{"formula": "monoclinic Ag2 Ba2 Zn3", "sg": "C2/m", "xc": "r2SCAN", "small-sphere absorption in water over the 400–700 nm range [μm²/μm³]": 29, "small-sphere absorption in water over the 700–1350 nm range [μm²/μm³]": 5.8}
{"formula": "monoclinic Hf1 N1 Zr4", "sg": "C2/c", "xc": "r²SCAN with the coupling to phonons", "r2SCAN Sommerfeld coefficient [mJ/(mol K²)]": 11.26}
{"formula": "Al2AsP", "sg": "I-42d", "case": "electrons", "xc": "r²SCAN with spin–orbit coupling", "max. power factor/τ (T = 300 K) [×10¹⁰ W/(m K² s)]": 8.2, "max. power factor/τ (T = 600 K) [×10¹⁰ W/(m K² s)]": 23, "max. power factor/τ (T = 900 K) [×10¹⁰ W/(m K² s)]": 40}
{"formula": "HfZrON2", "sg": "Ibca", "xc": "MPB, on r²SCAN with the gap of HSE06", "minimum pitch between two waveguides at 532 nm [nm]": 545}
{"formula": "monoclinic In4 La3 Mg2", "sg": "C2/m", "xc": "r2SCAN", "minimum magnesium–indium bond distance d_min [Å]": 2.88, "minimum lanthanum–indium bond distance d_min [Å]": 3.33}
{"formula": "α-PbAlO(BO3)", "xc": "AM05", "lattice parameter a [Å]": 7.103, "lattice constant b [Å]": 5.774, "length of lattice vector c [Å]": 8.022, "experiment": "a = 6.921, b = 5.713, c = 8.021 Å (diffraction, on the paper's own axes)"}
{"formula": "O'3-NaNiO2", "sg": "C2/m", "xc": "r²SCAN+U", "rms atomic displacement of sodium per Cartesian direction at 0 K [Å]": 0.057, "rms atomic displacement of nickel per Cartesian direction at 0 K [Å]": 0.035, "rms atomic displacement of oxygen per Cartesian direction at 0 K [Å]": 0.052}
{"formula": "PdH", "sg": "Fm-3m", "xc": "r2SCAN", "density of electronic states at εF [per eV per atom]": 0.22}